First-principles data

- Ag2CdSnTe3S (space group Cm): r2SCAN+rVV10 Vzz at the S nucleus 10.2 ×10²¹ V/m², EFG asymmetry parameter η at the S site 0.34, S quadrupolar coupling constant CQ (absolute value) 17.1 MHz, highest zero-field quadrupole resonance frequency of the S nuclei 8.72 MHz
- ScSbSe (space group P4/nmm): hybrid DFT (HSE06) theoretical energy gap 0.00 eV
- TaRuRhGa (space group I-4m2): DFT (r2SCAN) mean atomic volume 14.7 A^3/atom
- TeO2(001) surface (space group C2), terminated by a half-occupied layer of O over O and Te, from the bulk band edges: hybrid DFT (HSE06) conduction band minimum below the vacuum level 1.97 eV
- GeAs (space group R3m), at 300 K: r2SCAN+rVV10 lattice thermal conductivity along the a axis within a single 100 nm grain 18 W/m-K, single-grain lattice thermal conductivity κl (b axis, 100 nm grain) 18 W/m-K, κL along c in a single 100 nm grain 0.96 W/m-K
- SrNiAl2 (space group Cmcm): DFT (r2SCAN) shear modulus 40.4 GPa, Young's modulus 98.8 GPa, Poisson's ratio ν 0.22, volumetric mass density 3.99 g/cc, inverse volume compressibility 57.4 GPa, universal anisotropy 0.59
- Sc2S3(001) surface (space group Fddd), terminated by ScS2 over Sc2S2: DFT (r2SCAN) mean in-plane tensile surface stress 0.1 N/m
- LiC(112)/InP(110) interface: r2SCAN+rVV10 with HSE06 band edges band offset VBM(LiC) − VBM(InP) -2.74 eV, band offset CBM(LiC) − CBM(InP) 0.521 eV
- Au2BiP2 (space group C2/m): DFT (r2SCAN) energy above hull (E_hull) 21 meV atom⁻¹, cohesive energy per atom 3.29 eV per atom, volumetric mass density 9.89 g/cc, SOC-corrected formation energy -0.086 eV per atom
- Ni2GeS3 (space group Cc): DFT (r2SCAN) ρλ product along the least favorable axis 39.3 ×10⁻¹⁶ Ω m²
- SbO2F (space group C2/c), (100) surface: DFT (r2SCAN) (remark: may be polar) γ_surf 1.24 J/m²
- V11Co (space group Immm), +2.4% uniaxial strain along [001], other dimensions held: HISS theoretical energy gap 0.00 eV
- K2YSbTe4 (space group P2/m): r2SCAN+rVV10 electron effective mass 0.26 m_0
- K2TlCeS4 (space group P2/m): r2SCAN+rVV10 theoretical energy gap 0.00 eV
- Mg4HfTa3N8 (space group R-3m): DFT (r2SCAN) (remark: metallic, and in good metals electrons carry most of the heat) B/G 1.40, longitudinal wave speed cL 6.93 km/s, shear wave velocity 4.20 km/s, Debye-averaged speed of sound 4.64 km/s, θD 629 K, theoretical minimum κL 1.8 W/m-K
- CsScMnI6 (space group P312): MS1 highest spin moment of any atom 4.507 μB
- Mg14MnCrO16 (space group Pmmm): r2SCAN+U theoretical energy gap 0.88 eV
- CdTe/CdSe interface, (001) orientation, at the in-plane lattice constant of CdSe0.5Te0.5: HSE06 with spin–orbit coupling band offset CBM(CdSe) − CBM(CdTe) -0.668 eV, band offset VBM(CdTe) − VBM(CdSe) 0.678 eV, theoretical Eg(CdTe) 1.23 eV, theoretical Eg(CdSe) 1.24 eV
- ScCuAu4 (space group P4/mmm): DFT (r2SCAN) Au–Au nearest-neighbor distance 2.71 angstrom, minimum copper–gold bond distance d_min 2.78 angstrom, minimum scandium–gold bond distance d_min 2.86 angstrom
- K2Na2GeO4 (space group C2/m): DFT (PBEsol) lowest optical phonon frequency at Γ (imaginary shown as negative) -159.8 1/cm
- Ca15NiIr4O24 (space group P2): r2SCAN+U electronic density of states at the Fermi level N(EF) 0.095 per eV per atom
- ZrO2 (space group P42/nmc), electrons: HSE06 with spin–orbit coupling maximum power factor divided by relaxation time at 300 K 4.4 ×10¹⁰ W/(m K² s), maximum power factor divided by relaxation time at 600 K 19 ×10¹⁰ W/(m K² s), maximum power factor divided by relaxation time at 900 K 42 ×10¹⁰ W/(m K² s)
- Ge25Sb17Te14Se44 glass (at.%): r2SCAN+rVV10 (remark: a learned potential made the glass; this method failed its lab check; its conductivities tend to be low) harmonic Allen-Feldman heat conductivity at 300 K 0.152 W/m-K, coefficient of thermal diffusivity at 300 K 0.117 mm²/s
- L21 TiCu2Al: MS2 mean atomic volume 13.2 A^3/atom; vs experiment: volume 13.66 Å³/atom (diffraction)